Simulation summary

## NiPtO4 (P2/c)
r2SCAN+rVV10 results
E_form: -0.74 eV atom⁻¹

## Y2CdO4 (No. 227)
DFT (r2SCAN) results
mean atomic volume: 15.4 Å³ per atom

## Sc2Zr3Pt3 (No. 193)
DFT (r2SCAN) results
mass per unit volume: 10.08 g cm⁻³
decomposition energy (negative if stable): 67 meV atom⁻¹
atomization energy per atom: 6.24 eV atom⁻¹
density of states at the Fermi level: 0.81 per eV per atom

## CsBrF (No. 139)
r2SCAN+rVV10 results
mass per unit volume: 4.31 g cm⁻³
decomposition energy (negative if stable): -20 meV atom⁻¹
atomization energy per atom: 3.05 eV atom⁻¹

## MgRuIrSb (No. 129)
DFT (r2SCAN) results
mass per unit volume: 11.75 g cm⁻³
atomization energy per atom: 4.67 eV atom⁻¹
density of states at the Fermi level: 0.38 per eV per atom

## LiNiZnSi (F-43m)
DFT (r2SCAN) results
E_form: -0.24 eV atom⁻¹

## Cs2CuF5 (No. 139)
DFT (PBE) results
mass per unit volume: 3.91 g cm⁻³
decomposition energy (negative if stable): -49 meV atom⁻¹
atomization energy per atom: 3.51 eV atom⁻¹

## calcite CaCO3 (R-3c), at 20 GPa
r2SCAN+rVV10 results
remark: doubtful
CBM effective mass: 1.56 m0

## CaTe2O5 (P21/c)
DFT (r2SCAN) results
mean atomic volume: 17.1 Å³ per atom
expt.: volume 16.87 Å³/atom (293 K, diffraction)

## KSmTe2 (No. 166), carriers: both
PBEsol, with HSE06's band energies results
conduction-band density-of-states mass from the HSE06 band structure: 1.27 m0
μh (best axis, full matrix elements): 50 cm²/(V s)
basal-plane hole mobility (tetragonal, trigonal or hexagonal crystal): 50 cm²/(V s)
μh along c (tetragonal, trigonal or hexagonal): 18 cm²/(V s)
hole mobility weighted by the density-of-states effective mass to the power 3/2: 38 cm²/(V s)
hole transport lifetime τtr: 12 fs

## Mn(OH)3·H2O (No. 7)
r2SCAN+rVV10 results
E_form: -1.30 eV atom⁻¹

## Re3IrSi4 (R3)
DFT (r2SCAN) results
mean atomic volume: 13.6 Å³ per atom

## Dy2Cu2As (No. 194)
PET-OMat, quasi-harmonic to first order, on a structure that the potential relaxed and DFT didn't results
mean linear thermal expansivity at room temperature calculated with a machine-learned force field (MLFF): 6.5 ppm/°C
Grüneisen parameter γ at room temperature (MLIP): 0.82
constant-volume temperature derivative of pressure at room temperature from a machine-learned force field: 1.56 MPa/K
αa(300 K) from a machine-learned interatomic potential: 24.2 ppm/°C
linear thermal expansion coefficient along the b axis at room temperature from a machine-learned potential: 24.2 ppm/°C
linear thermal expansion coefficient αc at room temperature calculated with a machine learning interatomic potential: -28.7 ppm/°C

## KMoO3 (Pm-3m)
DFT (r2SCAN) results
E_form: -2.23 eV atom⁻¹

## delta-TiH2 (No. 225), pressure: 6 GPa
DFT (PBE) results
density of states within about 0.2 eV of the Fermi energy: 0.562 states/eV per atom
Fermi-surface average of vF: 1.947 10⁵ m/s

## Ba3TiGe2O9 (C2/c)
hybrid DFT (HSE06) results
calculated direct band gap: 5.61 eV

## K2Ti2F9 (I213)
a learned potential, which relaxed it where DFT didn't results
relaxed volume (MLIP only): 14.51 Å³ per atom
MLIP formation energy of the MLIP-relaxed structure: -3.414 eV atom⁻¹
energy above the convex hull after relaxation with a machine-learned potential alone: 68 meV atom⁻¹

## 211 MAX phase V2AlC
r2SCAN+rVV10 results
mean atomic volume: 11.8 Å³ per atom

## Pb2HfSnO6 (No. 123)
HSE06@PBE results
calculated energy band gap: 3.62 eV

## As (Cmce), sheet, 3 layers
r2SCAN+D3(BJ) results
cleavage energy Ecl: 0.49 J/m^2

## Na2PtAs2 (Cmcm)
r2SCAN+rVV10 results
net spin moment: 0.00 μB/atom

## EuIrGe2 (Cmcm)
DFT (r2SCAN) results
modulus of rigidity (G): 30 GPa
Young modulus: 81 GPa

## Na2HgO2 (No. 139)
DFT (PBEsol) results
calculated energy band gap: 1.76 eV

## ScAg4 (No. 87)
phonons alone in r2SCAN, at 300 K results
electronic mean free path ℓ at room temperature calculated with r²SCAN: 18.0 nm

## Be(H2PO2)2 (No. 122)
r2SCAN+rVV10 results
net spin moment: 0.00 μB/atom

## SrPdBi (No. 194)
DFT (r2SCAN) results
mass per unit volume: 7.72 g cm⁻³
decomposition energy (negative if stable): 24 meV atom⁻¹
atomization energy per atom: 3.53 eV atom⁻¹
density of states at the Fermi level: 0.89 per eV per atom

## Li2FeCrO4 (No. 12)
r2SCAN+U results
calculated direct band gap: 1.51 eV

## CrTcI6 (No. 84)
r2SCAN+rVV10 results
calculated direct band gap: 0.27 eV

## K2FeH5 (Cm)
DFT (r2SCAN) results
highest magnetic moment on any atom: 0.06 μ_B
net magnetization: 0.00 T
magnetic energy difference ΔE = E_other − EFM (lowest-energy other order): 0.0 meV per magnetic atom

## Na2ZnGeO4 (No. 82)
r2SCAN+rVV10 results
mass per unit volume: 4.04 g cm⁻³
atomization energy per atom: 4.34 eV atom⁻¹

## KBa4Zn2Al3Bi (No. 156)
DFT (r2SCAN) results
mass per unit volume: 4.71 g cm⁻³
decomposition energy (negative if stable): 34 meV atom⁻¹
atomization energy per atom: 2.71 eV atom⁻¹
density of states at the Fermi level: 0.20 per eV per atom

## K3TlAl4Te8 (Cc)
DFT (r2SCAN) results
mass per unit volume: 4.21 g cm⁻³
decomposition energy (negative if stable): 4 meV atom⁻¹
atomization energy per atom: 3.19 eV atom⁻¹